DFT results

| compound | space group | case | measured | method | remark | result |
|---|---|---|---|---|---|---|
| amorphous Ni78P14W8 | - | - | - | r2SCAN meta-GGA | a learned potential made the glass | harmonic heat capacity (100 K) 0.202 J/(g K); harmonic heat capacity (150 K) 0.275 J/(g K); harmonic heat capacity (200 K) 0.314 J/(g K); harmonic heat capacity (250 K) 0.336 J/(g K); harmonic heat capacity (300 K) 0.349 J/(g K); harmonic heat capacity (400 K) 0.364 J/(g K) |
| RbLiHgSe2 | I-4m2, tetragonal | - | - | r²SCAN+D3(BJ) | - | theoretical smallest direct gap 1.209 eV |
| C10H8N4O3S | P21 | - | - | r²SCAN+SOC | - | valence spin splitting 0.00 meV; conduction spin splitting 0.00 meV |
| CsYZnTe2Se | Cmcm, orthorhombic | - | - | r²SCAN+rVV10 | - | band centre from the valence band top (filled shells, Te 5s) -10.45 eV; electrons per atom (filled shells, Te 5p) 4.9; band centre from the valence band top (filled shells, Te 5p) -1.70 eV; electrons per atom (filled shells, Se 4p) 5.0; band centre from the valence band top (filled shells, Se 4p) -2.61 eV |
| cubic calcium metagermanate perovskite | - | - | - | HSE06 hybrid DFT | - | theoretical band gap 2.8 eV |
| AgCuZn2 | I4/mmm, tetragonal | - | - | HSE06 hybrid DFT | - | theoretical band gap 0.0 eV |
| Zr3PdGa3 | C2/m, monoclinic | - | - | r2SCAN meta-GGA | - | plasma frequency 2.71 eV; rms Fermi velocity 3.05 ×10⁵ m/s; resistivity times mean free path 22.6 ×10⁻¹⁶ Ω m²; lowest plasma frequency 2.27 eV; highest plasma frequency 2.95 eV; resistivity times mean free path along best axis 19.6 ×10⁻¹⁶ Ω m² |
| NbBSe | R-3m | +1.5% uniaxial strain along [1-100], other dimensions held | - | r²SCAN+D3(BJ) | - | lowest optical phonon at the zone centre (negative if imaginary) 102.0 cm⁻¹ |
| Bi12GeO20 | I23, cubic | - | volume 15.82 Å³/atom (diffraction) | vdW-DF3-opt2 | - | volume 16 Å³ per atom |
| Yb2FeSbO7 | Imma, orthorhombic | - | - | r²SCAN+U | - | sizes of spin moments (with spin-orbit coupling, Yb) 0.82 μB; sizes of spin moments (with spin-orbit coupling, Fe) 3.99 μB; net spin moment (with spin-orbit coupling) 1.84 μB per formula unit |
| Mg substituting for Ge or Si at the Ge/Si(111) heterointerface | - | 1.95×10¹⁴ cm⁻² | - | r2SCAN meta-GGA | - | segregation energy (from the interior of Si) -0.96 eV; segregation energy (from the interior of Ge) 0.06 eV; partition energy (inside Ge less inside Si) -1.03 eV |
| Mg2Hg3Zn2SbTe6 | P1 | middle pair | - | optB88-vdW | doubtful: the cells may differ in a second way, such as a distortion that only some of them made, so their differences needn't come from the stated change | theoretical widest gap near the Fermi level 0.356 eV |
| SrGa2O4 (strontium gallate) | P2_1/c, monoclinic | N_O, atomic position 4e: 0.45, 0.14, 0.47 | - | r²SCAN with HSE06 band edges | - | emission width at 300 K (hole capture at charge -1) 0.75 eV |
| Ni3Al4O9 | C2/m | - | - | r2SCAN meta-GGA | - | density 4.74 g/cm³; energy above competing phases 26 meV/atom; cohesive energy 5.86 eV/atom |
| rhombohedral gallium(III) fluoride | - | - | volume 11.77 Å³/atom (293 K, diffraction) | r2SCAN meta-GGA | - | mean linear thermal expansion at 300 K 19.1 ppm/K; fully quasi harmonic thermal expansion at 300 K 21.0 ppm/K; mean Gruneisen parameter at 300 K 0.67; thermal pressure at 300 K 1.9 MPa/K; zero point swelling 1.29 % of volume; volume at 300 K 11.79 Å³/atom |
| CaV2O6 (calcium metavanadate) | C2/m, monoclinic | F_O, Wyckoff site 4i, x = 0.09, y = 0, z = 0.73 | - | r²SCAN with HSE06 band edges | - | transition level above valence band (+1/0) 2.63 eV; transition level below conduction band (+1/0) 1.88 eV; transition level above valence band (0/-1) 4.43 eV; transition level below conduction band (0/-1) 0.07 eV |
| BaMgS2 | Pnma, orthorhombic | - | - | HSE06 hybrid DFT | - | theoretical least direct gap 3.32 eV; theoretical band gap with spin-orbit coupling 3.31 eV |
| W2SeTe3 | P2/m | sheet, 1 layer | - | HSE06 hybrid DFT | - | theoretical smallest direct gap 1.586 eV; hole mass (harmonic mean over directions) 0.400 m_e |
| CsRh4Sb12 | Im-3, cubic | - | - | r2SCAN meta-GGA | - | formation energy -0.5 eV per atom |
| YbPo | Fm-3m, cubic | - | - | r²SCAN+SOC | The undoped crystal's own electrons and holes change the coefficient by 10 μV/K or more up to 10²¹ per cm³ at 300 K, up to 10²¹ at 600 K and up to 10²¹ at 900 K, and the second set's often at heavier doping and lower temperature too. Those values, of which some even have their sign reversed, hang on the overlap, and on giving electrons and holes the same relaxation time. r2SCAN can close a real gap. HSE06 gives these bands a gap of 0.45 eV; The holes are so heavy that they may hop rather than move in bands, which the calculation assumes | undoped Seebeck coefficient with scattering by density of states (300 K) -115 μV/K; undoped Seebeck coefficient with scattering by density of states (600 K) -76 μV/K; undoped Seebeck coefficient with scattering by density of states (900 K) -64 μV/K |
| La3SeI7 | P3m1, trigonal | - | - | r²SCAN+rVV10 | - | volume 45 Å³ per atom |
| LiPm2IrO6 | P2_1/c, monoclinic | - | - | r2SCAN meta-GGA | 4f levels left out | energy above hull 0.0 meV/atom; density 8.17 g/cm³; net moment without 4f moments 0.00 μB per formula unit; formation energy with spin-orbit coupling -2.556 eV/atom |
| Ba3Au | P4/mmm, tetragonal | - | - | r2SCAN meta-GGA | - | theoretical band gap 0.0 eV |
| MgVSi2O6 | C2/c, monoclinic | T/K = 300 | - | r²SCAN+U | - | median free path (heat carriers) 33 nm; median speed (heat carriers) 3.9 km/s; median lifetime (heat carriers) 7.4 ps |